Simulation summary

Calculations on MgSb2I2 in R3m with HSE06+D3 yield a ΔH_f of -0.65 eV per atom.
With r2SCAN, we obtain for V3RuIr2 in P4/mmm a ΔH_f of -0.43 eV per atom.
With r2SCAN, we obtain for Sc5In3 in P63/mcm a ΔH_f of -0.46 eV per atom.
With r2SCAN, we obtain for Ir2MnGa in P4/mmm a ΔH_f of -0.47 eV per atom.
Calculations on BaCaMn2O5 in P4/mmm with r2SCAN+U yield a ΔH_f of -2.60 eV per atom.
Calculations on Co2Te3O8 in C2/c with r2SCAN+U yield a ΔH_f of -1.26 eV per atom. As measured, Co2Te3O8 (C2/c) has a formation enthalpy of -1514 kJ/mol (powder, 298.15 K, acid-solution calorimetry in 5 N HCl).
With MS-B86bl, we obtain for CeIrSb in Pnma (remark: doubtful: it includes the strain energy of another functional's geometry) a ΔH_f of -0.89 eV per atom.
With r2SCAN, we obtain for ordered Ta2.5Nb0.5Sb in P-4m2 a ΔH_f of -0.20 eV per atom.
Calculations on CeIr2B2 in Fddd with r2SCAN yield a ΔH_f of -0.83 eV per atom.
With r2SCAN, we obtain for ZnMnS2 in P3m1 a ΔH_f of -1.03 eV per atom.
With r2SCAN, we obtain for YCoNi2Ga4 in R-3m a ΔH_f of -0.45 eV per atom.
With r2SCAN, we obtain for Nd3AlGe3 in Cmcm a ΔH_f of -0.84 eV per atom.
With r2SCAN, we obtain for La3NiGe2 in Pnma a ΔH_f of -0.81 eV per atom.
Calculations on TiS (titanium monosulphide) in P63/mmc with PBEsol yield a ΔH_f of -1.59 eV per atom. Experimentally, it has a formation enthalpy of -271.96 kJ/mol, or -1.4093 eV/atom (NiAs type, 298 K).
Calculations on RbAlSi in P4/nmm with r2SCAN+rVV10 yield a ΔH_f of -0.12 eV per atom.
With r2SCAN, we obtain for La3Cu3Bi2Sb2 in I213 a ΔH_f of -0.86 eV per atom.
With rSCAN, we obtain for Tl2ZrCl4I2 in C2/m (remark: doubtful: it includes the strain energy of another functional's geometry) a ΔH_f of -1.54 eV per atom.
Calculations on ordered Ba0.5Sr0.5WO4 in I-4 with r2SCAN yield a ΔH_f of -2.87 eV per atom.
Calculations on a substitutionally disordered alloy of Zr5Pt2.25Ir0.75 in P63/mcm with r2SCAN yield a ΔH_f of -0.89 eV per atom.
Calculations on BaMnF4 (barium manganese tetrafluoride) in Cmc21 with r2SCAN+D3 yield a ΔH_f of -3.57 eV per atom.
Calculations on Bi2RhS4 in C2/m with r2SCAN yield a ΔH_f of -0.38 eV per atom.
With r2SCAN+U+rVV10, we obtain for ZnIn2CrCl6 in Cm a ΔH_f of -1.15 eV per atom.
With LDA, we obtain for Rb2BaSn2Te4 in C2/m (remark: doubtful: it includes the strain energy of another functional's geometry) a ΔH_f of -0.86 eV per atom.
With r2SCAN+rVV10, we obtain for InSbO3 in Pnma a ΔH_f of -1.57 eV per atom.
Calculations on KAgF2 in R-3m with PET-MAD-S 1.6+D3(BJ) (machine-learned potential) yield a ΔH_f of -2.02 eV per atom.
With r2SCAN, we obtain for Tb2CoAl4Ge2 in I4/mmm a ΔH_f of -0.69 eV per atom.
With PET-OMAD-S (machine-learned potential), we obtain for AgCu8 in I4/mmm a ΔH_f of 0.04 eV per atom.
With r2SCAN, we obtain for MnFeAs in F-43m a ΔH_f of -0.08 eV per atom.
With r2SCAN, we obtain for Fe2NiPtN in P4/mmm a ΔH_f of -0.22 eV per atom.
Calculations on LiV2O3(PO4) in P21 with r2SCAN+U yield a ΔH_f of -2.49 eV per atom.
With PBEsol, we obtain for TiAl in Cm a ΔH_f of -0.31 eV per atom. In experiments on TiAl (P4/mmm), the formation enthalpy is -75 kJ/mol.
With r2SCAN+rVV10, we obtain for Tl4Y3BiS8 in R-3m a ΔH_f of -1.43 eV per atom.